Calculated properties

formula, symmetry, system, measured, method, average volume per atom [A^3/atom]
C, Fd-3m, -2% biaxial strain in the (001) plane, "unstrained C (Fd-3m): volume = 5.67 Å³/atom (303 K, diffraction)", PBEsol, 5